1. KSrCO3F (space group P-6m2): SevenNet-l3i5 (machine-learned potential) volume 16.7 Å³/atom [lab value: volume = 16.07 Å³/atom (293 K, diffraction)]
2. RuPtNi3Al5 (space group P4mm): PBEsol volume 12.6 Å³/atom
3. Hf3TlS6 (space group No. 164): r2SCAN volume 23.5 Å³/atom
4. rubidium hexafluoroiridate(V) (space group No. 166): r2SCAN volume 16.3 Å³/atom
5. La2S2HF (space group Pmmn): r2SCAN volume 18.9 Å³/atom
6. Ga2In2Ba (space group No. 139), at 4 GPa: HSE06 volume 24.2 Å³/atom
7. Ti8C7N (space group Fm-3m): r2SCAN volume 10.0 Å³/atom
8. Ga3PtNb2 (space group No. 194): r2SCAN volume 15.5 Å³/atom
9. Ti2ReO6 (space group P21/c): r2SCAN+U volume 10.6 Å³/atom
10. PtSrTeO6 (space group No. 149): r2SCAN volume 14.2 Å³/atom
11. POFCl2 (space group No. 14), at 4 GPa: r2SCAN+D3(BJ) volume 17.2 Å³/atom
12. CsRbAgBi (space group Ama2): r2SCAN+rVV10 volume 40.7 Å³/atom
13. ordered Ba0.5Ca0.5Te (space group No. 123): LDA volume 36.0 Å³/atom
14. C18H36N8O8S2 (space group No. 2): r2SCAN+rVV10 volume 8.5 Å³/atom
15. CsCl-type InRh (space group No. 221), -2% biaxial strain in the (001) plane: HSE06 volume 16.4 Å³/atom [lab value: unstrained InRh (Pm-3m): volume = 16.32 Å³/atom (diffraction)]
16. Zr7B3 (space group Cmcm): r2SCAN volume 17.4 Å³/atom